Calculated properties

1. NaCsSeO$_{4}$ [P6$_{3}$]: HSE calculated band gap 5.86 eV
2. TeBr$_{4}$ [I4$_{1}$/amd]: PBE0@PBE calculated band gap 3.91 eV
3. SnCd$_{5}$S$_{5}$Se [Pm], with the lattice vectors of Pb$_{5}$SnS$_{5}$Se: HSE calculated band gap 1.42 eV
4. AlAgTe$_{2}$ [Cm]: HSE calculated band gap 0.00 eV; vs experiment: AlAgTe2 (I-42d): band gap = 2.27 eV
5. MgZnO2 [P4/mmm]: DFT-LDA calculated band gap 1.76 eV; vs experiment: MgZnO2 (alloy, P63mc): band gap = 4.5 eV (film)
6. U$_{2}$FeS$_{5}$ [C2/c]: HSE calculated band gap 1.83 eV
7. SnMgNa$_{2}$S$_{4}$ [P2/m]: HSE calculated band gap 1.63 eV
8. TlAsS2 [P21/c]: revPBE (remark: it relaxed far from the starting structure) calculated band gap 1.96 eV; vs experiment: band gap = 2.25 eV (lorandite, single crystal, polarized optical spectroscopy)
9. Pb2SnHgTe4 [P2/m]: HSE calculated band gap 0.00 eV
10. Ag$_{5}$NaCl$_{6}$ [C2/m]: HSE calculated band gap 2.77 eV
11. Cu$_{2}$BaSi [R3m]: r²SCAN calculated band gap 0.00 eV
12. ZrTa2Al4 [I4/mmm], (101) surface, 12.6 Å film: GGA-PBEsol calculated band gap 0.00 eV
13. ZrGe$_{2}$F$_{8}$ [C2/m]: HSE calculated band gap 5.65 eV
14. cubic perovskite CsYbF3 [Pm-3m]: HSE calculated band gap 1.84 eV
15. WMoSeS3 [P3m1]: HSE calculated band gap 1.12 eV
16. C15H21BrO2 [P21]: HSE calculated band gap 5.02 eV
17. Al$_{5}$RhTa [P4/mmm]: HSEsol calculated band gap 0.00 eV
18. Ti$_{5}$Te [Cmmm], (100) slab, 4.0 Å thick film: HSE calculated band gap 0.00 eV
19. Cu$_{2}$Zr$_{3}$Hf [P4mm]: HSE calculated band gap 0.00 eV
20. ZnRuGa [Pmmm]: SOGGA calculated band gap 0.00 eV
21. C$_{15}$H$_{14}$N$_{2}$ [Fdd2]: HSE calculated band gap 2.94 eV
22. SnSiO$_{4}$ [I$\bar{4}$m2]: DFT-LDA calculated band gap 2.19 eV
23. CrHf$_{2}$Ge$_{2}$TaN$_{8}$ [P222$_{1}$]: r²SCAN calculated band gap 0.27 eV
24. CuK$_{4}$Sb$_{3}$ [P2$_{1}$]: HSE calculated band gap 1.25 eV
25. Ti2Ta2Se7Te [Pm], -1% biaxial strain in the (001) plane: DFT-LDA calculated band gap 0.00 eV
26. NbNi$_{2}$PO$_{7}$ [Cm]: r²SCAN (remark: not the ground state) calculated band gap 2.13 eV
27. Al$_{2}$Ga$_{2}$Cd$_{3}$ZnCa$_{2}$ [C2], strained +0.75% in shear between [001] and [010]: r²SCAN calculated band gap 0.00 eV
28. ZnCsAs [C2/m]: LDA+SOC calculated band gap 0.77 eV
29. Pt$_{3}$ZnO$_{7}$ [Pnma]: r²SCAN+U calculated band gap 1.37 eV
30. AlCo$_{2}$Sc$_{2}$ [Immm]: r²SCAN calculated band gap 0.00 eV
31. SnGeSSe [Pm]: GW (G0W0 from r²SCAN) calculated band gap 0.72 eV
32. RbNaPbO3 [C2/c]: HSE calculated band gap 2.66 eV